Computed values

According to DFT (r2SCAN), TiBaTeO₆ in P312, #149 has an electronic contribution to the dielectric constant of 3.70, an ionic dielectric constant of 9.10, a refractive index of 1.92, a birefringence Δn of 0.251, a sub-gap reflectivity R of 0.100 and an αe of 15.4 Å³ per formula unit.
At the hybrid DFT (HSE06) level, CuAu2PS4 in P1 shows an electronic contribution to the dielectric constant of 7.11, a refractive index of 2.67, a birefringence Δn of 0.190, a sub-gap reflectivity R of 0.207 and an αe of 26.2 Å³ per formula unit.
At the PBEsol+U level, CuTmEuS₃ in Cmcm, #63 shows an electronic contribution to the dielectric constant of 7.51, an ionic dielectric constant of 8.43, a refractive index of 2.74, a birefringence Δn of 0.143, a sub-gap reflectivity R of 0.217 and an αe of 19.8 Å³ per formula unit.
At the hybrid DFT (HSE06) level, gallium niobate (GaNbO₄) in C2/m, #12 shows an electronic contribution to the dielectric constant of 3.97, a refractive index of 1.99, a birefringence Δn of 0.094, a sub-gap reflectivity R of 0.110 and an αe of 8.87 Å³ per formula unit.
At the hybrid DFT (HSE06) level, RhGaF₆ in R3̄, #148 shows an electronic contribution to the dielectric constant of 2.68, a refractive index of 1.64, a birefringence Δn of 0.027, a sub-gap reflectivity R of 0.058 and an αe of 7.95 Å³ per formula unit.
At the hybrid DFT (HSE06) level, TiBa₄Sb₄ in P4₂/nmc, #137 shows an electronic contribution to the dielectric constant of 8.71, a refractive index of 2.95, a birefringence Δn of 0.088, a sub-gap reflectivity R of 0.244 and an αe of 62.1 Å³ per formula unit.
According to r2SCAN+U and HSE06, V₂Ti₂O₇ in P1, #1 has an electronic contribution to the dielectric constant of 4.93, an ionic dielectric constant of 9.50, a refractive index of 2.22, a birefringence Δn of 0.465, a sub-gap reflectivity R of 0.144 and an αe of 18.0 Å³ per formula unit.
At the r2SCAN and r2SCAN+rVV10 level, molybdenum disulfide (MoS₂) in P6̄m2, #187 shows an electronic contribution to the dielectric constant of 10.2, an ionic dielectric constant of 0.07, a refractive index of 3.20, a birefringence Δn of 1.634, a sub-gap reflectivity R of 0.275 and an αe of 10.7 Å³ per formula unit. Experiment gives MoS2 (P63/mmc) an electronic permittivity of 6.2 (single crystal, along c, oscillator fit to polarized infrared reflectance). Experiment gives MoS2 (hexagonal, P63/mmc) a refractive index of 4.7 (at 589 nm, single value for anisotropic crystal). Experiment gives MoS2 (layered, uniaxial, P63/mmc) a size of the birefringence of 1.34 (at 1550 nm, optically negative, spectroscopic ellipsometry).
At the r2SCAN and HSE06 level, ScGd₃O₆ in Cmc2₁, #36 shows an electronic contribution to the dielectric constant of 3.96, an ionic dielectric constant of 12.9, a refractive index of 1.99, a birefringence Δn of 0.045, a sub-gap reflectivity R of 0.110 and an αe of 16.7 Å³ per formula unit.
At the hybrid DFT (HSE06) level, Rb3TlF6 in I4/mmm shows an electronic contribution to the dielectric constant of 1.98, a refractive index of 1.41, a birefringence Δn of 0.018, a sub-gap reflectivity R of 0.029 and an αe of 13.3 Å³ per formula unit.
According to DFT (r2SCAN), cesium zinc phosphate (CsZnPO₄) in Pnma, #62 (remark: has imaginary modes) has an electronic contribution to the dielectric constant of 2.59, a refractive index of 1.61, a birefringence Δn of 0.011, a sub-gap reflectivity R of 0.054, an αe of 9.76 Å³ per formula unit and a maximum polar LO phonon wavenumber of 1185 1/cm.
At the hybrid DFT (HSE06) level, zinc hexafluorotitanate (ZnTiF₆) in R3̄, #148 shows an electronic contribution to the dielectric constant of 2.38, a refractive index of 1.54, a birefringence Δn of 0.012, a sub-gap reflectivity R of 0.046 and an αe of 7.78 Å³ per formula unit.